Crystal, Space group, System, Functional, Remark, Result, experimental value
Ba2LaTaO6, C2/m, "F on O's site, site 4i at 0.27 0 0.2", r²SCAN with HSE06 band edges, further charges may be stable, transition level above valence band (+1/0) 4.84 eV; transition level below conduction band (+1/0) 0.25 eV, -
MgTeO4, P2/c, -, DFT (r2SCAN), -, elastic constant (C46) 2.5 GPa, -
Cs4HgP2S8, P-1, -, r²SCAN+rVV10, -, hole mass (at 11° from [110]) 1.7 m_e; hole mass (at 10° from [1−10]) 2.7 m_e; hole mass (at 7° from c) 5.9 m_e, -
MgMn2AsO4, C2/c, -, r²SCAN+U, -, states at the Fermi level per eV per atom of its element (Mn 3d) 0.007; states at the Fermi level per eV per atom of its element (As 4s) 0.009; states at the Fermi level per eV per atom of its element (As 4p) 0.070; states at the Fermi level per eV per atom of its element (O 2p) 0.010, -
Li2InSbBr6, R-3, -, r²SCAN+rVV10, -, "electrons per atom (filled shells, Br 4p) 5.5; band centre from the valence band top (filled shells, Br 4p) -2.91 eV", -
Ag8Zn2Al, C2/m, -, DFT (r2SCAN), -, unscreened plasma energy of free electrons 7.92 eV; least unscreened plasma energy over polarisations 7.34 eV; plasmonic quality −ε1/ε2 at 633 nm 3.9; sunlight absorbed by an opaque piece 16 %; daylight through a 10 nm film 46 %; width of hyperbolic range 0.00 eV, -
Rh2MnIn, P4/mmm, -, DFT (r2SCAN), -, "electrons per atom (filled shells, In 5p) 2.2; band centre from the Fermi level (filled shells, In 5p) -3.59 eV", -
Sc5RuGa4, P4/mmm, -, DFT (r2SCAN), -, colour CIELAB (L*) 80; colour CIELAB (a*) 1; colour CIELAB (b*) 1; colour CIELAB (C*) 2, -
ZrTaTi6, Amm2, -, DFT-PBEsol, -, density of states within about 0.2 eV of the Fermi level 1.092 states/eV per atom; shear modulus (Hill average) 33.06 GPa; Young's modulus (Hill average) 90.98 GPa; Poisson's ratio (Hill average) 0.376; longitudinal speed of sound in a polycrystal 5.004 km/s; transverse speed of sound in a polycrystal 2.229 km/s, -
Zr2TiSn, P4/mmm, -, DFT (r2SCAN), -, shear modulus 39.1 GPa; Young's modulus 104 GPa; Poisson ratio 0.33; density 6.80 g/cm³; hydrostatic bulk modulus 99.2 GPa; universal anisotropy index 3.1, -
cubic DyH2, -, -, DFT (r2SCAN), -, unscreened plasma energy of free electrons 4.84 eV; lowest plasmon 1.72 eV; interband onset 2.16 eV; width of clear window above plasmon 0.44 eV; sunlight absorbed by an opaque piece 48 %; daylight through a 10 nm film 76 %, -
Sc2Mn3Al, R-3m, -, PBEsol+SOC, -, density of states within about 0.4 eV of the Fermi level 0.992 states/eV per atom, -
Cs2SnI2Br4, I4/mmm, -, r²SCAN+rVV10, -, distance to the next valence band 0.00 eV, -
SiS2, P21/c, -, r²SCAN+rVV10, without LO-TO splitting, highest zone-center phonon 603 cm-1, "SiS2 (bulk chain structure of edge-sharing tetrahedra, Ibam): highest zone-centre phonon 630 cm⁻¹ (Raman)"
laurionite-type Sr(OH)I, -, -, DFT (r2SCAN), -, distance to the next valence band 0.00 eV, -
WTeS on MoSe2, -, -, r²SCAN+rVV10 with HSE06 band edges, -, electron barrier from the lower sheet into the upper -0.535 eV, -
CaInF3, R3m, at 300 kelvin, DFT (r2SCAN), -, frequency below which heat is carried in 100 nm grains (50%) 47 cm-1; frequency below which heat is carried in 100 nm grains (90%) 223 cm-1, -
Ba2CaNbO6, C2/m, "(010) face, 11.9-Å-thick slab", DFT (LDA), -, calculated band gap 0.00 eV, -
Lu6Cu23, Fm-3m, -, DFT (r2SCAN), -, states at the Fermi level 0.53 per eV per atom, -
Y3Rh4Ga2, C2/m, -, DFT (r2SCAN), -, interband ε2 (0.5 eV) 62; interband ε2 (0.75 eV) 37; interband ε2 (1 eV) 28; interband ε2 (1.25 eV) 26; interband ε2 (1.5 eV) 23; interband ε2 (2 eV) 17, -
Zn2InBi2, I4/mmm, -, r²SCAN+rVV10, "metallic, and in good metals electrons carry most of the heat", bulk over shear modulus 3.65; longitudinal sound speed 2.43 km/s; transverse sound speed 1.09 km/s; mean sound speed 1.23 km/s; Debye temperature 124 K; minimum lattice thermal conductivity 0.29 W/(m K), -
MnIr2, Cm, -, DFT (r2SCAN), -, formation energy -0.28 eV/atom, -
CuMg30AlO32, P4/mmm, -, DFT (r2SCAN), -, rms displacement along one axis at 0 K (Cu) 0.050 Å; rms displacement along one axis at 0 K (Mg) 0.047 Å; rms displacement along one axis at 0 K (Al) 0.044 Å; rms displacement along one axis at 0 K (O) 0.051 Å, -
CuMg2GaS4, I-42m, "H_{i} defect, in the growth limit that most favours this defect", r²SCAN with HSE06 band edges, -, formation energy with Fermi level in mid gap 2.09 eV, -
NaLaPd2In4, Amm2, -, DFT (r2SCAN), -, formation energy -0.62 eV/atom, -
La(111) on Sr-ended SrHfO3(010) (orthorhombic perovskite structure), -, -, r²SCAN+rVV10, -, spacing 2.91 Å, -
Sr3MoO6, P21/c, holes in the valence band, HSE06 with spin–orbit coupling, "The holes are so heavy that they may hop rather than move in bands, which the calculation assumes", Seebeck coefficient at 600 K (doping 1e+18 per cm³) 814 μV/K; Seebeck coefficient at 600 K (doping 1e+19 per cm³) 616 μV/K; Seebeck coefficient at 600 K (doping 1e+20 per cm³) 418 μV/K; Seebeck coefficient at 600 K (doping 1e+21 per cm³) 217 μV/K, -
BaZn2(AsO4)2, P21/c, "N_{O} defect, 4e Wyckoff site, (x, y, z) = (0.24, 0.08, 0.82)", r²SCAN with HSE06 band edges, -, unpaired electrons (charge +1) 2; unpaired electrons (charge 0) 1; unpaired electrons (charge -1) 0.00, -
bixbyite In2O3, -, C_{O}–Sn_{In} pair, hybrid DFT (HSE06), C_O–Sn_In(+5) may not be converged; the host may rearrange around C_O(+4), binding energy (positive if they attract) (C_O(+4) + Sn_In(+1) → C_O–Sn_In(+5)) -0.76 eV, -
K2U2NpS6, C2/m, -, r²SCAN+rVV10, -, plasma frequency 0.37 eV; rms Fermi velocity 1.14 ×10⁵ m/s; resistivity times mean free path 502 ×10⁻¹⁶ Ω m²; lowest plasma frequency 0.05 eV; highest plasma frequency 0.55 eV; resistivity times mean free path along best axis 252 ×10⁻¹⁶ Ω m², -
Sb2AsTe, R-3m, -, r²SCAN+rVV10, -, field gradient Vzz (Sb) 1.28 ×10²¹ V/m²; field gradient's asymmetry (Sb) 0.00; quadrupole coupling size (Sb) 16.7 MHz; highest NQR line (Sb) 5.02 MHz; field gradient Vzz (As) -2.55 ×10²¹ V/m²; field gradient's asymmetry (As) 0.00, -
Rh2ZrSb, P63/mmc, -, DFT (r2SCAN), -, permittivity at 633 nm (ε1) 5.4; permittivity at 633 nm (ε2) 13, -